Na8CmSi6O18 (R-3m) / DFT-r2SCAN / local magnetic moment on Cm 5.70 μ_B
ZrAgCsTe3 (Cmcm) / r2SCAN+rVV10 / E_form -0.9 eV atom⁻¹
InTi2C MAX phase / DFT-r2SCAN / bulk modulus B 138 GPa; vs measured: bulk modulus 148 GPa (211 MAX phase, hexagonal, powder, 300 K, high-pressure synchrotron XRD in DAC)
AuCu/ZnTe (110) Schottky contact / DFT-r2SCAN / interfacial energy σ 0.80 J m-2